Experimental results

- Sr3Al2H12O12 (Ia-3d, 232 atoms per cell, diffraction): conventional cell volume (experimental) 2210 Å³
- Cs3Tl2Cl9 (R-3c, hexagonal axes, 84 atoms per cell, diffraction): conventional cell volume (experimental) 2590 Å³
- ScRu (Pm-3m, 2 atoms per cell, experimental lattice constant quoted from earlier work): conventional cell volume (experimental) 33 Å³
- YCoB5O10 (P21/c, Z = 4, diffraction): conventional cell volume (experimental) 607 Å³
- PaBr4 (I41/amd, Z = 4, diffraction): conventional cell volume (experimental) 620 Å³
- Ba (bcc, Im-3m, 2 atoms per cell, 298 K): conventional cell volume (experimental) 126 Å³
- MnNb2O6 (Pbcn, 36 atoms per cell, diffraction): conventional cell volume (experimental) 422 Å³
- NbH6C2SeCl5 (Cmc21, 60 atoms per cell, 120 K, diffraction): conventional cell volume (experimental) 1030 Å³